Simulation summary

According to r2SCAN, Mg₈RuSn₂ [Immm] has a mean interband ε2 from 800 to 2500 nm of 26. At the PBEsol level, Hf₂S₆Zr [Cm] (+2% uniaxial strain along [100]) shows an energy relative to the unstrained cell of 2.521 meV/atom and a uniaxial stress, positive in tension of 1.878 GPa. According to r2SCAN, Pt₂ScSn [Fm-3m] has a highest mode slope of 3.0 cm-1/GPa, a highest mode Gruneisen parameter of 2.27, a least Gruneisen parameter of modes from 50 cm-1 of 2.27 and a bulk modulus of 159 GPa. According to r²SCAN with HSE06 band edges, titanium on the niobium site in B-Nb₂O₅ [C2/c] has a unpaired electrons (charge +3) of 0.00, a unpaired electrons (charge +2) of 1 and a unpaired electrons (charge -1) of 0.00. According to r²SCAN+rVV10, glassy As₂₃Se₇₇ (remark: a learned potential made the glass) has a harmonic heat capacity (500 K) of 0.314 J/(g K) and a harmonic heat capacity (600 K) of 0.316 J/(g K). At the r2SCAN level, the ZrNi/GaN(000-1) metal-semiconductor junction shows an interface energy of -0.45 J/m². At the r²SCAN+rVV10 level, Ba₂CuSi [R3m] shows a nearest neighbours (Cu–Si) of 2.51 Å, a nearest neighbours (Ba–Cu) of 3.30 Å and a nearest neighbours (Ba–Si) of 3.30 Å. According to r2SCAN, Mg₃O₈P₂ [Cmce] (+1% biaxial strain in the (001) plane) has a longest distance from P to its first shell of neighbours of 1.590 Å and a strain normal to the (001) plane of -0.666 %. According to r2SCAN, Co₂La₈Ni [Cm] has a mean Bader charge (La) of 0.61 e, a mean Bader charge (Co) of -1.64 e and a mean Bader charge (Ni) of -1.60 e. According to r²SCAN+U, FeNbO₈Sr₄ [Cmmm] (at 300 K) has a lattice thermal conductivity (a) of 2.4 W/(m K), a lattice thermal conductivity (b) of 1.7 W/(m K) and a lattice thermal conductivity (c) of 2.5 W/(m K). At the r²SCAN+U level, BFeHO₉P₂Rb [P2₁/c] shows an electron density of states mass of 29 m_e, an effective density of conduction states at 300 K of 4e+21 per cm³, a distance to the next conduction band of its spin of 0.01 eV, a hole mass of 8.9 m_e, a hole density of states mass of 10 m_e and an effective density of valence states at 300 K of 8.1e+20 per cm³. According to r²SCAN with spin–orbit coupling, GePtS₂Se [C2/m] (remark: The undoped crystal's own electrons and holes change the coefficient by 10 μV/K or more up to 10¹⁸ per cm³ at 900 K, and the second set's often at heavier doping and lower temperature too. Those values hang on the gap, and on giving electrons and holes the same relaxation time. r2SCAN usually makes a gap too narrow. HSE06 gives these bands a gap of 1.72 eV) has a undoped Seebeck coefficient with scattering by density of states (600 K) of -800 μV/K and a undoped Seebeck coefficient with scattering by density of states (900 K) of -563 μV/K. According to r²SCAN+rVV10, AlF₄Ga [C2/m] has an electrons per atom (filled shells, Ga 4s) of 1.7, a band centre from the valence band top (filled shells, Ga 4s) of -1.59 eV, an electrons per atom (filled shells, Ga 4p) of 0.5, a band centre from the valence band top (filled shells, Ga 4p) of -3.56 eV, an electrons per atom (filled shells, Al 3p) of 0.5 and a band centre from the valence band top (filled shells, Al 3p) of -6.14 eV. According to r2SCAN, ScInO3 [R-3] (at 300 K) has a median free path (heat carriers) of 94 nm, a median speed (heat carriers) of 3.5 km/s and a median lifetime (heat carriers) of 23 ps. At the PBEsol level, wurtzite MgO shows a lowest optical phonon at the zone centre (negative if imaginary) of 191.9 cm⁻¹, a mean electronic relative permittivity of 3.010, a long-wavelength refractive index (mean over directions) of 1.735 and a birefringence (extraordinary less ordinary index) of 0.032. Measurements on MgO (Fm-3m) find a refractive index of 1.74 (at 589 nm). Measurements on MgO (phase not stated) find an electronic permittivity of 2.95 (optical frequencies). At the HSE06 level, O₆ScSr₂W [P-1] shows a calculated least direct gap of 1.05 eV. According to r2SCAN, FLaS [P-6m2] has a mean Bader basin volume (La) of 19.2 Å³, a mean Bader basin volume (S) of 28.7 Å³ and a mean Bader basin volume (F) of 11.8 Å³. According to r2SCAN, Al₃Pd₄Si [R3] has a resistivity times mean free path along worst axis of 19.2 ×10⁻¹⁶ Ω m². At the r²SCAN+rVV10 level, Sr₂Nb₅O₉(001) grown on HfSiO₄(110) (remark: this method failed a lab check: work of separation) shows a work of separation of 0.78 J/m². At the r2SCAN level, SiP2O7 [P63/m] shows a volume of 12 Å³/atom. In experiments on SiP2O7 (P21/c), the volume is 10.88 Å³/atom (diffraction). According to r²SCAN with spin–orbit coupling, p-type conduction in double perovskite BiLaO₆Sr₂ has a Seebeck coefficient at 300 K (doping 1e+18 per cm³) of 666 μV/K, a Seebeck coefficient at 300 K (doping 1e+19 per cm³) of 469 μV/K, a Seebeck coefficient at 300 K (doping 1e+20 per cm³) of 280 μV/K and a Seebeck coefficient at 300 K (doping 1e+21 per cm³) of 120 μV/K. At the r2SCAN level, BGaP₂ [P3m1] (+3% biaxial strain in the (0001) plane) shows a lowest optical phonon at the zone centre (negative if imaginary) of 75.42 cm⁻¹. At the r2SCAN level, La₃Tl₅ [Cmcm] shows a calculated band gap of 0.0 eV. According to r²SCAN with HSE06 band edges, a vacant germanium site in BeCdGe₂P₄ [I-4] (site 2b at 0 0 0.5, in the growth that favours it most) (remark: further charges may be stable) has a formation energy with Fermi level in mid gap of 1.50 eV.